We ran SevenNet-l3i5+D3(BJ) (machine-learned potential) on an atomically thin sheet of 1T-HfSe2 (space group P-3m1) (N = 3 layers) and found that its energy of cleavage is 0.4 J/m2.
We ran r²SCAN on tetragonal YFe4Al4Si4 (space group I4/mmm) and found that its crystallographic density Dx is 5.06 g/cm3, its E_coh is 4.64 eV/atom and its Fermi-level density of states is 0.27 per eV per atom.
When rutile HfO2 (space group P42/mnm) is calculated with PBE, the calculated Eg (direct) is 4.020 eV. Experiment gives HfO2 (monoclinic, P21/c) a smallest direct gap of 5.61 eV (powder, 300 K, diffuse reflectance).
When Na3As-type Na3Sb is calculated with G0W0 with spin-orbit coupling, the calculated bandgap is 1.3 eV. When it is measured, the band gap is 1.1 eV (α).
We ran G0W0 from r2SCAN (with r2SCAN's spin-orbit coupling added) on NaSnAs (space group P63mc) and found that its calculated smallest direct gap from G0W0 with spin-orbit coupling is 1.22 eV and its calculated energy of the minimum direct gap above Eg in G₀W₀ with SO coupling is 0.28 eV.
We ran r2SCAN+rVV10 on rhombohedral Tl2PbHgF6 (space group R3) and found that its shear modulus is 9 GPa and its elastic modulus is 26 GPa.
We ran HSE06 on orthorhombic Ca2YF7 (space group Immm) and found that its calculated bandgap is 8.5 eV.
We ran HSE06 on CsRhF4 (space group P4/mbm) and found that its calculated bandgap is 2.6 eV.